First-principles data

SrMgO2 [P3121]
functional: LDA
remark: doubtful: it includes the strain energy of another functional's geometry
formation energy per atom: -2.97 eV atom⁻¹

Hf2Au2InGa [R3m], 1 + 1 superlattice
functional: LDA
formation energy per atom: -0.46 eV atom⁻¹

CrRh2Sn [#139]
functional: MS0
formation energy per atom: -0.47 eV atom⁻¹

LiGaGeSe4 [#82]
functional: r²SCAN+rVV10
formation energy per atom: -0.72 eV atom⁻¹

Sc2SiTe5 [#162]
functional: r²SCAN+rVV10
formation energy per atom: -0.89 eV atom⁻¹

SnRu2Se4 [Pca21]
functional: r²SCAN+rVV10
formation energy per atom: -0.41 eV atom⁻¹

In4(P2S6)3 [#14]
functional: r²SCAN0
formation energy per atom: -0.53 eV atom⁻¹

C15 ZrMo2 [Fd-3m]
functional: r²SCAN
formation energy per atom: -0.13 eV atom⁻¹
expt.: formation enthalpy = -17.4 kJ/mol (powder, high-temperature direct synthesis calorimetry)

InAlNSb [#160]
functional: r²SCAN+SOC
remark: doubtful: it includes the strain energy of another functional's geometry
formation energy per atom: -0.05 eV atom⁻¹

La2BiInO7 [#74]
functional: r²SCAN
formation energy per atom: -2.50 eV atom⁻¹

Cs3HF2 [#139]
functional: r²SCAN+rVV10
formation energy per atom: -2.04 eV atom⁻¹

Co2NiAl [#225]
functional: LDA
remark: doubtful: it includes the strain energy of another functional's geometry
formation energy per atom: -0.26 eV atom⁻¹